Computed values

Calculations on In9Co3Sc2 [Cmcm] with r2SCAN yield a formation energy per atom of -0.1 eV/atom.
With HSE06, we obtain for rock-salt LiBr a formation energy per atom of -1.7 eV/atom. In experiments on LiBr (Fm-3m), the formation enthalpy is -350.2 kJ/mol (298 K).
With mBEEF, we obtain for CsCl-type ScAs [Pm-3m] a formation energy per atom of -0.9 eV/atom. Experiment gives ScAs (NaCl structure, Fm-3m) a formation enthalpy of -65.2 kcal/mol.
With r2SCAN, we obtain for InAuCa4N2 [Amm2] a formation energy per atom of -0.9 eV/atom.
With optB88-vdW, we obtain for Al2W2Nb3Ti [I4mm] (remark: doubtful: it includes the strain energy of another functional's geometry) a formation energy per atom of -0.2 eV/atom.
Calculations on La3Ba2Se6 [C2/m] with r2SCAN+rVV10 yield a formation energy per atom of -2.3 eV/atom.
Calculations on post-perovskite IrCaO3 with r2SCAN, corrected for spin-orbit coupling yield a formation energy per atom of -1.9 eV/atom.
Calculations on TiZrHfN2 [Cm] with PET-MAD-S 1.6 (machine-learned potential) yield a formation energy per atom of -1.6 eV/atom.
Calculations on CoBa2PO6 [Fm-3m] (ferromagnetic configuration) with r2SCAN (remark: doubtful: the run may have ended in a false, metastable or unconverged electronic or spin state) yield a formation energy per atom of -2.2 eV/atom.
Calculations on InScN2 [P-3m1] (P-3m1 order with 25% unlike pairs) with SevenNet-l3i5 (machine-learned potential) yield a formation energy per atom of -0.8 eV/atom.
Calculations on SnNiTe4 [P2/m] with r2SCAN+rVV10 yield a formation energy per atom of -0.2 eV/atom.
Calculations on MgHgSn2As4 [I-4] with PBEsol yield a formation energy per atom of -0.1 eV/atom.
Calculations on Al2ZnHf [P4/mmm] with HSE06 yield a formation energy per atom of -0.4 eV/atom.
With LDA, we obtain for In4AlSb5 [I-4m2] (remark: doubtful: it includes the strain energy of another functional's geometry) a formation energy per atom of -0.1 eV/atom.
With HSE06+D3, we obtain for CsSeH [R3m] a formation energy per atom of -0.8 eV/atom. Measurements on CsSeH (Pm-3m) find a formation enthalpy of -36.7 kcal/mol, or -0.53 eV/atom (298 K).
Calculations on Ni2TiP2 [P-3m1] with r2SCAN yield a formation energy per atom of -0.9 eV/atom.
Calculations on ferroelectric RbH2PO4 [Fdd2] with r2SCAN yield a formation energy per atom of -2.0 eV/atom. As measured, RbH2PO4 (I-42d) has a formation enthalpy of -1569.7 kJ/mol (298 K).
With HSE06, we obtain for Ti3HfGe2C6 [P3m1] (remark: doubtful: it includes the strain energy of another functional's geometry) a formation energy per atom of 0.0 eV/atom.
Calculations on La4Ag2ZnAl [R-3m] with r2SCAN yield a formation energy per atom of -0.3 eV/atom.
Calculations on Gd-211 (CuGd2BaO5) with r2SCAN+D3 yield a formation energy per atom of -3.0 eV/atom.
With r2SCAN+rVV10, we obtain for Ni3CoFe [I4mm] a formation energy per atom of 0.0 eV/atom.
Calculations on ZnCa5O6 [C2/m] with r2SCAN yield a formation energy per atom of -2.9 eV/atom.
Calculations on Hg2SbP [R3m] with r2SCAN+rVV10 yield a formation energy per atom of 0.1 eV/atom.
Calculations on PbLiRbCl6 [P312] with r2SCAN+rVV10 yield a formation energy per atom of -1.5 eV/atom.
With r2SCAN+rVV10, we obtain for GdBiI6 [C2] a formation energy per atom of -1.1 eV/atom.
With r2SCAN, we obtain for Ti6SnGeN2 [Amm2] (1 + 1 superlattice) a formation energy per atom of -1.2 eV/atom.
With r2SCAN, we obtain for La2CuAu [Amm2] a formation energy per atom of -0.5 eV/atom.
Calculations on CuAgY2O4 [P-6m2] with r2SCAN yield a formation energy per atom of -2.5 eV/atom.
With r2SCAN, we obtain for In3MnZr [P2/m] (remark: not the ground state) a formation energy per atom of -0.2 eV/atom.
With MS0, we obtain for δ-SnAu [P6_3/mmc] a formation energy per atom of -0.3 eV/atom. As measured, it has a formation enthalpy of -30.5 kJ/mol, or -0.158 eV per atom (at 273 K, by metal solution calorimetry).
Calculations on VHf6Sb2 [P-62m] with r2SCAN yield a formation energy per atom of -0.4 eV/atom.
With r2SCAN+rVV10, we obtain for Mg2TeSe [R3m] a formation energy per atom of -1.2 eV/atom.